Debye temperature, by material and method

TbB6 (Pm-3m). Calculations give 639 K with r2SCAN. Measurements give 690 K.

SrAlGe (P-6m2). Calculations give 346 K with r2SCAN. Measurements give 215 K (polycrystal, calorimetric, T^3 term of normal-state low-temperature heat capacity).

BaPtSb (P-6m2). Calculations give 186 K with r2SCAN+rVV10. In the lab it is 186 K (single crystal, calorimetric, low-temperature specific heat).

cuprite Cu2O. Calculations give 84.35 K with WC, 166.9 K with PBE, 129.9 K with PBE+D3(BJ), 109.2 K with LDA and 107.5 K with r2SCAN+D3(BJ). Experiment gives 181 K (from elastic constants), 188 K, 185 K (cuprite, low-temperature limit) and 182 K (298 K, from Debye-Waller factor, using heavy-atom mass only, X-ray diffraction).

NaAlSi (P4/nmm). Calculations give 387.1 K with PET-OMAD-S (machine-learned potential), 319.9 K with SevenNet-l3i5 (machine-learned potential), 379.2 K with PBEsol and 439 K with r2SCAN. Measurements give 385 K (tetragonal anti-PbFCl type, calorimetric, low-temperature heat capacity).

CrSi2 (P6422). Calculations give 848 K with r2SCAN, 762.7 K with PET-OMAD-S (machine-learned potential), 802.5 K with PBE, 825.1 K with PBEsol and 753.8 K with PET-OMat-S (machine-learned potential). Measurements give 793 K (single crystal, from elastic constants, from the single-crystal elastic constants of Nakamura).

α-Li3N. Calculations give 761.9 K with PBE, 800.9 K with PET-OMAD-S+D3(BJ) (machine-learned potential) and 781 K with r2SCAN. Measurements give 670 K (alpha, hexagonal, single crystal, calorimetric, heat-pulse relaxation calorimetry).

CaCu5-type LaNi5 (P6/mmm). Calculations give 373 K with r2SCAN. Experiment gives 375 K (polycrystal, from elastic constants, from resonant ultrasound moduli at 3 K), 341 K (calorimetric, specific heat between 1.6 and 4 K) and 351 K (Haucke compound, polycrystal, calorimetric, low-temperature calorimetry).

PrMn2Ge2 (I4/mmm). Calculations give 351 K with r2SCAN. In the lab it is 306 K (polycrystal, calorimetric, heat capacity).

cubic NaClO3. Calculations give 343 K with r2SCAN. Measurements give 319.7 K (cubic, 298 K, from elastic constants, Hill average of room-temperature constants, resonance), 234 K, 322.3 K (cubic, 298 K, from elastic constants, Hill average of room-temperature constants, ultrasonic pulse) and 237 K (from elastic constants, ClO3 counted as one unit).

Li2Pd3B (P4332). Calculations give 251 K with BLYP, 290 K with PBE, 308 K with PBEsol, 301 K with vdW-DF-cx and 293 K with r2SCAN. In the lab it is 228 K (calorimetric, specific heat), 230 K (polycrystal, calorimetric, normal-state specific heat below 3 K) and 221 K (cubic P4_332, calorimetric).

Rh3Bi2S2 (C2/m). Calculations give 213 K with r2SCAN. In the lab it is 209 K (low-temperature threefold monoclinic superstructure, single crystal, calorimetric, low-temperature specific heat).

SrPb3 (Pm-3m). Calculations give 139.1 K with MACE-MPA-0 (machine-learned potential), 159 K with r2SCAN, 137.2 K with PET-OMAD-S (machine-learned potential) and 165.5 K with PBEsol. Measurements give 135 K (by heat capacity, on a polycrystal).

alpha-SnS (Pnma). Calculations give 254 K with LDA, 219 K with PBE0, 209 K with r2SCAN, 242 K with PBEsol and 200 K with PBE. In the lab it is 198 K (from elastic constants, ultrasonic pulse echo), 270 K (orthorhombic, 80 K) and 190 K (effective lattice temperature seen by Sn, high-temperature region, 119Sn Mössbauer recoil-free fraction).

Mn5Si3-type Zr5Si3 (P63/mcm). Calculations give 479 K with LDA, 479 K with r2SCAN, 465 K with PBE, 496 K with PBE0 and 476 K with PBEsol. In the lab it is 434 K (calorimetric, low-temperature specific heat).